Compound  Symmetry  Case  Functional  Remark  Result  measured
V40BeC16  No. 1  no spin  DFT (r2SCAN)  -  density 6.18 g/cc; cohesive energy per atom 5.91 eV/atom; electronic density of states at the Fermi level N(E_F) 0.491 per eV per atom  -
Sr2CdF6  I4/mmm  -  a hybrid's calculation of manganese's light (HSE06 ΔSCF on r2SCAN+U's structure, scaled to measurement)  -  Mn²⁺ emission energy 2.33 eV  -
La2N2Se  C2/c  electrons  r2SCAN + spin-orbit coupling  The undoped crystal's own electrons and holes change the coefficient by 10 μV/K or more up to 10¹⁹ per cm³ at 900 K, and the second set's often at heavier doping and lower temperature too. Those values hang on the gap, and on giving electrons and holes the same relaxation time. r2SCAN usually makes a gap too narrow. HSE06 gives these bands a gap of 1.28 eV  largest ratio of power factor to scattering time at 300 K with a thermopower of at least 100 μV/K in magnitude 21 ×10¹⁰ W/(m K² s)  -
Re3S5Te  Cm  -  rVV10  -  density 8.035 g/cc; average distance from each atom to its closest neighbor 2.468 Å; a-axis lattice constant 5.633 Å; lattice constant c 6.619 Å; conventional-cell β 104.9 °; average nearest-neighbor distance at the 6-coordinate Re site 2.494 Å  -
CdZn4Se5  I-4m2  -  DFT (PBEsol)  -  calculated lowest direct bandgap 0.986 eV  Cd0.2Zn0.8Se (alloy, zincblende, F-43m): band gap = 2.37 eV (film, 300 K, spectroscopic ellipsometry)
Sc4MgNi  No. 216  -  DFT (r2SCAN)  -  N(E_F) 0.97 per eV per atom  -
Sc2TeO6 (scandium tellurate)  No. 136  Sb atom occupying a Te lattice site (Sb_Te), in the growth that favours it most  r2SCAN with HSE06 band edges  further charges may be stable  energy of formation for net charge 0 with the electron chemical potential at the VBM 1.95 eV; energy of formation for net charge -1 with the electron chemical potential at the VBM 2.55 eV  -
alpha-quartz SiO2  P3221  C on Si's site next to a vacancy of O  hybrid DFT (HSE06)  some electrons of C_Si(-2) may be the host's own; the host may rearrange around C_Si(-2)  association energy (energy cost of separating the pair) for (C_Si–V_O)^2- from C_Si^2- + V_O^0 1.62 eV  -
SrCu2Al5  No. 71  -  DFT (r2SCAN)  -  absorptive part of the interband relative permittivity at 3 eV 21; absorptive part of the interband relative permittivity at 5 eV 4.1  -
Ga2Sn2O7  No. 87  (130) slab  DFT (r2SCAN)  -  γ_surf 1.11 J m-2  -
Zn2ZrO4  No. 227  -  DFT (PBEsol)  doubtful  direction-averaged hole mass m_h (harmonic mean) 1.257 m_0  -
α-NaFeO2-type SrHfN2  -  -  hybrid DFT (HSE06)  -  calculated direct gap E_g^dir 1.85 eV; density 8.58 g/cc; energy relative to the most stable decomposition products 11 meV per atom  -
Ba3SrPd2  No. 12  -  r2SCAN+rVV10  -  maximum ρλ over the transport axes 52.5 ×10⁻¹⁶ Ω m²  -
Gd2Pd2Pb  No. 127  -  DFT (r2SCAN)  -  total magnetic moment per atom 0.00 Bohr magnetons per atom  -
La2SeSF2  No. 99  -  DFT (r2SCAN)  signs depend on the cell's orientation  piezoelectric coefficient e15 0.27 C/m2; piezoelectric coefficient e31 0.13 C/m2; piezoelectric coefficient e33 -0.50 C/m2  -
La8Sn3Sb3  No. 5  -  r2SCAN+rVV10  -  shortest La–Sn bond length 3.22 Å; shortest La–Sb bond length 3.23 Å  -